With r2SCAN+U, we obtain for MnNiTeO6 [P42nm] (evaluated at temperature T = 300 K) a κ_lat of 28 W/(m K), a κL (isotopically pure) of 28 W/(m K), a phonon thermal conductivity for a grain size of 100 nm of 14 W/(m K), a lattice component of thermal diffusivity of 9.5 mm²/s, a heat capacity at constant volume (Cv) of 2.90 MJ/(m³ K) and a heat-capacity-weighted anharmonic phonon linewidth as a percentage of frequency of 0.71. With r2SCAN+rVV10, we obtain for CdZnTe2 [P3m1] (at 300 K) a κL along a of 5.0 W/(m K), a b-axis lattice thermal conductivity of 5.0 W/(m K) and a c-axis phonon thermal conductivity kph of 4.6 W/(m K). When Cd0.5Zn0.5Te (alloy, F-43m) is measured, the thermal conductivity is 2.473 W/(m K) (295 K, photopyroelectric diffusivity and effusivity). With r2SCAN+U, we obtain for MoPO4F [C2/m] (evaluated at temperature T = 600 K) a κ_lat of 2.6 W/(m K), a κL (isotopically pure) of 2.6 W/(m K), a phonon thermal conductivity for a grain size of 100 nm of 2.4 W/(m K), a lattice component of thermal diffusivity of 0.95 mm²/s, a heat capacity at constant volume (Cv) of 2.77 MJ/(m³ K) and a heat-capacity-weighted anharmonic phonon linewidth as a percentage of frequency of 5.4. Calculations on MgMn2(BO3)2 [R-3] (at 600 K) with r2SCAN+U yield a κL along a of 2.5 W/(m K), a b-axis lattice thermal conductivity of 2.5 W/(m K) and a c-axis phonon thermal conductivity kph of 2.3 W/(m K). With r2SCAN+rVV10, we obtain for Ba4Bi2O (barium bismuth oxide) [I4mm] (evaluated at temperature T = 300 K) a κ_lat of 1.3 W/(m K), a κL (isotopically pure) of 1.3 W/(m K), a phonon thermal conductivity for a grain size of 100 nm of 1.1 W/(m K), a lattice component of thermal diffusivity of 1.2 mm²/s, a heat capacity at constant volume (Cv) of 1.09 MJ/(m³ K) and a heat-capacity-weighted anharmonic phonon linewidth as a percentage of frequency of 3.4. Calculations on Bi2MnF12 (bismuth manganese fluoride) [P1] (evaluated at temperature T = 300 K) with r2SCAN+U yield a κL along a of 0.98 W/(m K), a b-axis lattice thermal conductivity of 0.56 W/(m K) and a c-axis phonon thermal conductivity kph of 0.84 W/(m K). Calculations on TiDyO3Cl [C2/m] (evaluated at temperature T = 300 K) with r²SCAN yield a κ_lat of 3.8 W/(m K), a κL (isotopically pure) of 3.8 W/(m K), a phonon thermal conductivity for a grain size of 100 nm of 2.9 W/(m K), a lattice component of thermal diffusivity of 1.7 mm²/s, a heat capacity at constant volume (Cv) of 2.22 MJ/(m³ K) and a heat-capacity-weighted anharmonic phonon linewidth as a percentage of frequency of 2.7. With r²SCAN, we obtain for ordered Cd0.5Zn0.5Se0.5S0.5 [R3m] (evaluated at temperature T = 300 K) a κL along a of 5.6 W/(m K), a b-axis lattice thermal conductivity of 5.6 W/(m K) and a c-axis phonon thermal conductivity kph of 6.0 W/(m K). Calculations on SrLaCuS3 (strontium lanthanum copper sulfide) [Pnma] (evaluated at temperature T = 600 K) with r²SCAN yield a κL along a of 1.2 W/(m K), a b-axis lattice thermal conductivity of 1.4 W/(m K) and a c-axis phonon thermal conductivity kph of 1.1 W/(m K). Calculations on AgTa3O8 (silver tantalum oxide) [Ibam] (evaluated at temperature T = 600 K) with r²SCAN yield a κL along a of 2.4 W/(m K), a b-axis lattice thermal conductivity of 2.0 W/(m K) and a c-axis phonon thermal conductivity kph of 2.1 W/(m K). Calculations on tolbachite (CuCl2) (evaluated at temperature T = 300 K) with r2SCAN+rVV10 yield a κ_lat of 5.2 W/(m K), a κL (isotopically pure) of 5.2 W/(m K), a phonon thermal conductivity for a grain size of 100 nm of 3.8 W/(m K), a lattice component of thermal diffusivity of 2.8 mm²/s, a heat capacity at constant volume (Cv) of 1.82 MJ/(m³ K) and a heat-capacity-weighted anharmonic phonon linewidth as a percentage of frequency of 4.2. In the lab, it shows a thermal conductivity of 5.4 W/(m K) (monoclinic, polycrystal, 298 K). With r²SCAN, we obtain for CsV3O12Se2 [P63] (evaluated at temperature T = 600 K) a κ_lat of 1.3 W/(m K), a κL (isotopically pure) of 1.3 W/(m K), a phonon thermal conductivity for a grain size of 100 nm of 1.2 W/(m K), a lattice component of thermal diffusivity of 0.48 mm²/s, a heat capacity at constant volume (Cv) of 2.63 MJ/(m³ K) and a heat-capacity-weighted anharmonic phonon linewidth as a percentage of frequency of 4.2. With r²SCAN, we obtain for PdSnS (palladium tin sulfide) [Pca21] (evaluated at temperature T = 300 K) a κL along a of 11 W/(m K), a b-axis lattice thermal conductivity of 9.9 W/(m K) and a c-axis phonon thermal conductivity kph of 13 W/(m K). Calculations on La2CuRhO6 (lanthanum copper rhodium oxide) [R-3] (evaluated at temperature T = 300 K) with r²SCAN yield a κL along a of 1.9 W/(m K), a b-axis lattice thermal conductivity of 1.9 W/(m K) and a c-axis phonon thermal conductivity kph of 1.6 W/(m K). Calculations on SiS2 [P21/c] (at 600 K) with r2SCAN+rVV10 yield a κ_lat of 2.2 W/(m K), a κL (isotopically pure) of 2.3 W/(m K), a phonon thermal conductivity for a grain size of 100 nm of 1.9 W/(m K), a lattice component of thermal diffusivity of 1.3 mm²/s, a heat capacity at constant volume (Cv) of 1.71 MJ/(m³ K) and a heat-capacity-weighted anharmonic phonon linewidth as a percentage of frequency of 2.0. Calculations on KNdW2O8 [C2/m] (at 600 K) with r²SCAN yield a κ_lat of 1.6 W/(m K), a κL (isotopically pure) of 1.6 W/(m K), a phonon thermal conductivity for a grain size of 100 nm of 1.4 W/(m K), a lattice component of thermal diffusivity of 0.58 mm²/s, a heat capacity at constant volume (Cv) of 2.72 MJ/(m³ K) and a heat-capacity-weighted anharmonic phonon linewidth as a percentage of frequency of 5.0. With r²SCAN, we obtain for SnMoO4 (tin molybdenum oxide) [I41md] (evaluated at temperature T = 300 K) a κ_lat of 27 W/(m K), a κL (isotopically pure) of 28 W/(m K), a phonon thermal conductivity for a grain size of 100 nm of 14 W/(m K), a lattice component of thermal diffusivity of 10 mm²/s, a heat capacity at constant volume (Cv) of 2.67 MJ/(m³ K) and a heat-capacity-weighted anharmonic phonon linewidth as a percentage of frequency of 0.87. With r²SCAN, we obtain for GaZnPS [R3m] (evaluated at temperature T = 300 K) a κ_lat of 31 W/(m K), a κL (isotopically pure) of 33 W/(m K), a phonon thermal conductivity for a grain size of 100 nm of 9.5 W/(m K), a lattice component of thermal diffusivity of 17 mm²/s, a heat capacity at constant volume (Cv) of 1.84 MJ/(m³ K) and a heat-capacity-weighted anharmonic phonon linewidth as a percentage of frequency of 1.2. With r2SCAN+U, we obtain for CoSO4 [Pnma] (evaluated at temperature T = 300 K) a κ_lat of 2.9 W/(m K), a κL (isotopically pure) of 2.9 W/(m K), a phonon thermal conductivity for a grain size of 100 nm of 2.3 W/(m K), a lattice component of thermal diffusivity of 1.2 mm²/s, a heat capacity at constant volume (Cv) of 2.36 MJ/(m³ K) and a heat-capacity-weighted anharmonic phonon linewidth as a percentage of frequency of 2.9. With r2SCAN+U, we obtain for MgNiPdO4 (magnesium nickel palladium oxide) [Imma] (evaluated at temperature T = 600 K) a κ_lat of 15 W/(m K), a κL (isotopically pure) of 15 W/(m K), a phonon thermal conductivity for a grain size of 100 nm of 8.0 W/(m K), a lattice component of thermal diffusivity of 4.3 mm²/s, a heat capacity at constant volume (Cv) of 3.51 MJ/(m³ K) and a heat-capacity-weighted anharmonic phonon linewidth as a percentage of frequency of 1.7. With r2SCAN+rVV10, we obtain for LaSeF [Pnma] (evaluated at temperature T = 300 K) a κL along a of 2.2 W/(m K), a b-axis lattice thermal conductivity of 5.4 W/(m K) and a c-axis phonon thermal conductivity kph of 2.6 W/(m K). With r2SCAN+rVV10, we obtain for ordered In0.25Al0.75Sb [P-43m] (evaluated at temperature T = 300 K) a κ_lat of 21 W/(m K), a κL (isotopically pure) of 21 W/(m K), a phonon thermal conductivity for a grain size of 100 nm of 7.7 W/(m K), a lattice component of thermal diffusivity of 17 mm²/s, a heat capacity at constant volume (Cv) of 1.26 MJ/(m³ K) and a heat-capacity-weighted anharmonic phonon linewidth as a percentage of frequency of 0.35. With r²SCAN, we obtain for spinel Cr2CdSe4 [Fd-3m] (evaluated at temperature T = 600 K) a κ_lat of 3.9 W/(m K), a κL (isotopically pure) of 4.0 W/(m K), a phonon thermal conductivity for a grain size of 100 nm of 2.4 W/(m K), a lattice component of thermal diffusivity of 2.2 mm²/s, a heat capacity at constant volume (Cv) of 1.81 MJ/(m³ K) and a heat-capacity-weighted anharmonic phonon linewidth as a percentage of frequency of 1.8. With r²SCAN, we obtain for Ga2Se3O9 [P63/m] (evaluated at temperature T = 300 K) a κL along a of 4.2 W/(m K), a b-axis lattice thermal conductivity of 4.2 W/(m K) and a c-axis phonon thermal conductivity kph of 7.5 W/(m K).